Calculated properties

CdMnS2 [Cm], +0.5% biaxial strain in the (100) plane / SCAN (remark: doubtful) / mh* (harmonic average over directions): 0.663 mₑ
RhMg₂Sc₂ [I4/mmm] / r2SCAN / DOS(EF): 0.54 per eV per atom
In₄RhCa [Cmcm] / r2SCAN / hyperbolic spectral bandwidth Δ(ħω): 0.00 eV / mean imaginary part of the interband dielectric function from 800 to 2500 nm: 44
antifluorite dimagnesium carbide(111) slab, terminated by Mg over C / r2SCAN / surface energy per unit area: 0.96 J m⁻²
CuPtPdNi [P4mm] / r2SCAN / CIELAB lightness: 85 / CIELAB a*: 0.00 / b*: 4 / chroma C*: 4
2H-copper scandium oxide [P6₃/mmc], Sc-site Zr (Zr_Sc) / r2SCAN with HSE06 band edges / emission FWHM at 300 K for hole capture in charge state -1: 0.53 eV
Sc₂O₂Se [P3̄m1] / r2SCAN / me* (DOS): 1.3 mₑ / 300 K effective density of conduction-band states NC: 3.6e+19 cm⁻³ / ΔE to next CB: 1.33 eV / effective hole mass: 0.61 mₑ / hole density-of-states effective mass: 1.7 mₑ / effective density of states in the valence band at 300 K: 5.4e+19 cm⁻³
monolayer WS2 on Ir(111) / r2SCAN+rVV10 / unrelaxed interfacial cleavage energy: 1.25 J m⁻² / out-of-plane spacing between the 2D layer and the electrode: 2.31 Å / contact work function: 5.60 eV / vacuum-level shift ΔE_vac upon sheet adsorption: -0.945 eV
Co₅Fe₄Ge [C2/m] / r2SCAN / shear modulus μ: 113 GPa / elastic modulus: 286 GPa
CuLiNa₄F₈ [Cmmm] / HSE06 / computed VBM–CBM gap: 4.09 eV
AlMgSbSe [R3m], neutral Se vacancy (V_Se) / r2SCAN+rVV10 / ΔM_tot per vacancy: 0.00 Bohr magnetons
SmLiP₄O₁₂ [C2/c] / HSE06 (remark: 4f levels left out) / computed minimum direct band gap: 8.14 eV
Hf₂ZnCaN₄ [R3m] / r2SCAN / mean atomic volume: 12.6 Å^3/atom
Bi2SiO5 [Cmc21] / r2SCAN+rVV10 / mean atomic volume: 13.7 Å^3/atom
Ba4SnI4 [C2/m] / r2SCAN+rVV10 / average Ba Bader charge: 1.35 e / average Sn Bader charge: -2.14 e / average I Bader charge: -0.81 e
Ni₆Y₅ [Cmmm] / r2SCAN / optical dielectric constant (real part, 633 nm): -5.9 / imaginary part of the dielectric constant at a wavelength of 633 nm: 24
HfCa₂O₄(100) slab [Pbam], t_film = 8.5 Å / r2SCAN+SOC / valence band maximum below the vacuum level: 5.81 eV
MgSb2Se4 [C2/m] / r2SCAN+rVV10 / E_above_hull: 75 meV atom⁻¹ / cohesive energy Ec: 3.15 eV per atom / ρ_calc: 5.34 g/cm^3 / spin-orbit-corrected formation energy per atom: -0.545 eV per atom
SrMoF7 [P21] / HSE06 / computed minimum direct band gap: 2.21 eV
ordered Ba₀.₈Ca₀.₂Te [I4/mmm] / PET-OMat-S (machine-learned potential) (remark: without LO-TO splitting) / top zone-centre optical mode: 158 cm^-1
ZnMoO4 [P2/c], -4.5% biaxial strain in the (100) plane / HSE06 / lattice parameter a: 4.893 Å / lattice parameter b: 5.526 Å / unit cell dimension c: 4.634 Å / ρ_calc: 5.972 g/cm^3 / average nearest-neighbor distance: 1.828 Å / distance from molybdenum to the closest atom in its first coordination shell: 1.755 Å; vs observed: ZnMoO4 (P2/c): a = 4.698, b = 5.738, c = 4.896 Å (single crystal, 293 K, single-crystal X-ray diffraction, on the paper's own axes); unstrained ZnMoO4 (P-1): density 4.34 g/cm³
Gd2MoO6 [C2/c] / r2SCAN / rms vibrational amplitude of gadolinium along a single axis at T = 298 K: 0.070 Å / rms vibrational amplitude of molybdenum along a single axis at T = 298 K: 0.067 Å / rms vibrational amplitude of oxygen along a single axis at T = 298 K: 0.088 Å
Ba2RuIrO6 [R-3m] / r2SCAN / highest spin moment in any atom-centred sphere: 1.20 Bohr magnetons
BaRu2Xe5F22 [Fmmm] / r2SCAN / spin splitting between the valence band edges: 0.22 eV / opposite-spin conduction band edge above the CBM: 1.12 eV
orthorhombic Cu₃Al(100)/cubic Ta(110) junction / r2SCAN+rVV10 / work of separation per unit area: 4.23 J m⁻² / shortest interfacial contact distance: 2.68 Å / ΔΦ (Cu₃Al relative to Ta): -0.0221 eV
Mo₃Ta₅ [P2/m] / r2SCAN / Ta 5d orbital occupancy per atom: 3.9 / centre of gravity of the occupied Ta 5d states with respect to the Fermi energy: -2.02 eV / Mo 4d orbital occupancy per atom: 5.3 / centre of gravity of the occupied Mo 4d states with respect to the Fermi energy: -2.03 eV
CuAl, (010)-oriented slab, approximately 8 Å thick, indexed in the unit cell of the ordered structure / r2SCAN (remark: doubtful) / density of states N(E) averaged over approximately EF ± 0.2 eV: 0.345 states/eV per atom
Ta3VW [C2/m] / r2SCAN / average Ta Bader charge: 0.20 e / average V Bader charge: 0.45 e / average W Bader charge: -1.06 e
BaFeGa3 [Pm-3m] / r2SCAN / imaginary part of the interband dielectric function at 0.5 eV: 11 / imaginary part of the interband dielectric function at 0.75 eV: 9.2 / imaginary part of the interband dielectric function at 1 eV: 22 / imaginary part of the interband dielectric function at 1.25 eV: 18 / imaginary part of the interband dielectric function at 1.5 eV: 25 / imaginary part of the interband dielectric function at 2 eV: 26
USrBa₂O₆ [Fm3̄m], carriers: electrons / HSE06 (remark: or more) / minimum eigenvalue of the non-SOC HSE06 electron effective mass tensor: 50 mₑ / me* (HSE06 w/o SOC, heaviest direction): 50 mₑ
Ni₄WTa₃B₄ [Pmm2] / r2SCAN, with independent particles / film extinction coefficient at 193 nm: 2.05 / film n at 193 nm: 1.83 / thickness for OD 3 at 193 nm: 52 nm
Ti4Ag5Au [Amm2] / MACE-MPA-0 (machine-learned potential) / highest Γ-point phonon frequency of the simulation cell: 221.9 cm^-1